Compound & Space group & Case & Functional & Remark & Result & measured \\
\hline
C4H5NO4Se & P-1 & - & HSE06+D3(BJ) & - & computed minimum direct band gap 4.796 eV & - \\
Ti$_{3}$AsO$_{2}$ & P$\bar{3}$m1 & - & HSE06 & without LO-TO splitting & highest optical phonon frequency at Γ 440 cm-1 & - \\
Ag$_{2}$CoSc$_{3}$ & P4/mmm & +2.25% biaxial strain in the (001) plane & LDA & - & magnetic moment per atom 0.00 μB per atom & - \\
Al$_{5}$Zr$_{3}$ & I4/mmm & - & r2SCAN & - & ε$_{2}$ at 0.5 eV excluding the intraband (Drude) term 43; ε$_{2}$ at 0.75 eV excluding the intraband (Drude) term 26; ε$_{2}$ at 1 eV excluding the intraband (Drude) term 22; ε$_{2}$ at 1.25 eV excluding the intraband (Drude) term 25; ε$_{2}$ at 1.5 eV excluding the intraband (Drude) term 29; ε$_{2}$ at 2 eV excluding the intraband (Drude) term 27 & - \\
GaAcF$_{6}$ & R$\bar{3}$m & at 12 GPa & HSE06 & - & lowest q = 0 optical phonon frequency ν$_{opt}$ (minus sign if imaginary) -104.4 cm-1 & - \\
Mg$_{2}$GeSiN$_{4}$ & Pmn2$_{1}$ & Ge vacancy (VGe), in the growth that favours it most & r2SCAN with HSE06 band edges & - & formation energy (charge -3, Fermi level at VBM) 14.60 eV; formation energy (charge -4, Fermi level at VBM) 18.14 eV & - \\
LaScO3 & I4/mcm & - & r2SCAN & has imaginary modes; without LO-TO splitting & highest optical phonon frequency at Γ 742 cm-1 & - \\
lithium molybdate (Li$_{2}$MoO$_{4}$) & R$\bar{3}$ & - & SCAN & - & formation energy -2.34 eV per atom & formation enthalpy = -363.36 kcal/mol (298 K) \\
CdZn4Se4S & Imm2 & at 300 K & r2SCAN & - & phonon thermal conductivity (κ$_{ph}$) 9.6 W m⁻¹ K⁻¹; lattice thermal conductivity without isotope scattering 9.9 W m⁻¹ K⁻¹; lattice thermal conductivity at a grain size of 100 nm 4.2 W m⁻¹ K⁻¹; thermal diffusivity of the lattice 5.7 mm²/s; isochoric volumetric heat capacity 1.69 MJ/(m³ K); heat-capacity-weighted phonon–phonon linewidth in per cent of frequency 1.2 & - \\
Ta$_{2}$La$_{5}$O$_{12}$ & C2/m & - & r2SCAN shifted to the HSE06 gap & - & refractive index along the b axis at 589 nm 1.78; refractive index n in the crystallographic c direction at λ = 589 nm 1.98; index of refraction for 589 nm light polarized perpendicular to the bc-plane 2.14 & - \\
MgHgS2 & Pna21 & - & r2SCAN & - & vib. free energy (50 K) 35 meV per atom; vib. free energy (100 K) 30 meV per atom; vib. free energy (200 K) 9 meV per atom; vib. free energy (298 K) -22 meV per atom; vib. free energy (600 K) -159 meV per atom; vib. free energy (1000 K) -399 meV per atom & - \\
C8H12CuN6O8 & P21/c & - & r2SCAN+rVV10 & - & magnetic moment per atom 0.00 μB per atom & - \\
CoNi9Cu2 & P4/mmm & - & r2SCAN & - & logarithmic derivative of the magnetic moment with respect to volume 0.78; bulk modulus 209 GPa & - \\
CHA-type silica & - & - & r2SCAN & - & DOS effective mass m$_{d}$* of the conduction band 0.70 m_e; effective DOS N$_{c}$ (T = 300 K) 1.5e+19 cm^-3; energy offset of the second conduction band from the first 1.51 eV; hole density-of-states effective mass 23 m_e; effective density of states in the valence band at 300 K 2.7e+21 cm^-3; splitting of the top two valence bands 0.00 eV & - \\
Sb$_{4}$AlNAs$_{4}$ & I$\bar{4}$ & - & rev-vdW-DF2 & - & lowest q = 0 optical phonon frequency ν$_{opt}$ (minus sign if imaginary) 55.48 cm-1 & - \\
Pca2$_{1}$ Bi$_{2}$MoO$_{6}$ (110) with a Fm$\bar{3}$m Pt (100) overlayer & - & - & r2SCAN+rVV10 with HSE06 band edges & this method failed a lab check: a barrier's change between two metals on one substrate & electron Schottky barrier 0.814 eV; hole Schottky barrier 2.23 eV & - \\
Ga$_{6}$LaSi & P4/mmm & - & PET-MAD-S 1.6 (machine-learned potential) & - & lowest q = 0 optical phonon frequency ν$_{opt}$ (minus sign if imaginary) -37.20 cm-1 & - \\
NaAlSi3O8 & Pc & - & r2SCAN & - & E_above_hull 0.0 meV per atom; cohesive energy of the solid 6.19 eV per atom; theoretical density 2.55 g/cm³ & NaAlSi3O8 (albite, P-1): density = 2.62 g/cm³ (298 K) \\
PrKO$_{2}$ & R$\bar{3}$m & at 600 K & r2SCAN & - & size of cubic forces relative to harmonic forces in per cent for classical thermal motion 28; four-phonon scattering as a percentage of all scattering of heat-carrying phonons 18; percent of lattice heat conduction due to interband phonon tunneling 10 & - \\
zirconium dioxide (ZrO$_{2}$) & - & Cu diffusing interstitially, monoclinic, charge state +1 & r2SCAN & this method missed its lab check & migration barrier in the (1 0 0) plane 1.72 eV & - \\
Al$_{4}$AuPd$_{3}$Sr$_{2}$ & P$\bar{4}$m2 & - & r2SCAN & - & formation energy -0.73 eV per atom & - \\
AlH$_{5}$C$_{6}$OCl$_{2}$ & P$\bar{1}$ & - & r2SCAN+rVV10 & - & a-axis hole effective mass 1.1 m_e; hole effective mass at 24° from [111] 3.0 m_e & - \\
Tl$_{2}$Pt$_{3}$SeS & R3m & - & PBEsol & - & theoretical density 12.94 g/cm³; average nearest-neighbor distance 2.516 Å; a 5.842 Å; average nearest-neighbor distance at the 2-coordinate Pt site 2.393 Å & - \\
L12 Pt$_{3}$Zr & - & - & SevenNet-l3i5 (machine-learned potential) & - & atomic volume 16.7 A^3/atom & volume = 15.88 Å³/atom (diffraction) \\